Calculated properties

Crystal	Space group	Case	Functional	Remark	Result	experiment
monoclinic Cs₄ZnO₃	P2₁/c	-	r²SCAN+rVV10	-	energy separation ΔE to the next valence band 0.00 eV	-
(1110)-oriented tetragonal MgHg₂Cd₂Se₅ surface	I4̄m2	MgHg₂Cd₂Se₅-terminated, with MgHg₂Cd₂Se₅ beneath, from the bulk band edges	r²SCAN+rVV10	-	surface ionisation energy 5.7 eV	-
CsMgSbTe3	P21/m	-	r²SCAN+rVV10	-	number of 5p electrons per cesium atom in filled states 6.0; centroid of the occupied Cs 5p PDOS (E_VBM = 0) -8.62 eV; number of 5s electrons per antimony atom in filled states 1.9; centroid of the occupied Sb 5s PDOS (E_VBM = 0) -8.29 eV; number of 5p electrons per antimony atom in filled states 2.7; number of 5s electrons per tellurium atom in filled states 1.9	-
Zr₃Si₂/O-terminated diamond (110) Schottky contact	-	-	r2SCAN meta-GGA	-	interface energy per unit area -4.31 J m⁻²	-
tetragonal Sc₂CoPt	P4/mmm	-	r2SCAN meta-GGA	-	imaginary dielectric function ε2 (interband only) at 0.5 eV 16; imaginary dielectric function ε2 (interband only) at 0.75 eV 11; imaginary dielectric function ε2 (interband only) at 1 eV 15; imaginary dielectric function ε2 (interband only) at 1.25 eV 18; imaginary dielectric function ε2 (interband only) at 1.5 eV 16; imaginary dielectric function ε2 (interband only) at 2 eV 11	-
monoclinic Tl₂Ag₃(PO₄)₃	C2/c	-	r2SCAN meta-GGA	-	elastic modulus c46 -1.0 GPa	-
monoclinic AlVNb₂O₈	Cm	↑↓↑↓ spin stacking of (010) planes	DFT (PBEsol)	-	computed band gap 0.0 eV	-
Pd2Fe7	P-31m	-	r2SCAN meta-GGA	doubtful: the cells may be in different spin or electronic states, so their differences needn't come from the stated change; without LO-TO splitting	ω_max(Γ) 290 cm-1	-
LuPd3	Pm-3m	-	vdW-DF-cx	-	cell volume per atom 16 Å³/atom	volume 16.43 Å³/atom (diffraction)
KCaBe2(BO3)2F	P-31c	(0001) surface, ending in Be over BO3, from the bulk band edges	r2SCAN meta-GGA	-	surface ionisation energy 7.0 eV	-
tetragonal Zr₃Zn₂	P4₂/mnm	-	r2SCAN meta-GGA	-	nearest-neighbour spacing d(Zn–Zn) 2.59 Å; dNN(Zr–Zn) 2.80 Å	-
BaCu2(AsO4)2	P-1	-	r²SCAN+U	-	heat of formation -1.6 eV/atom	-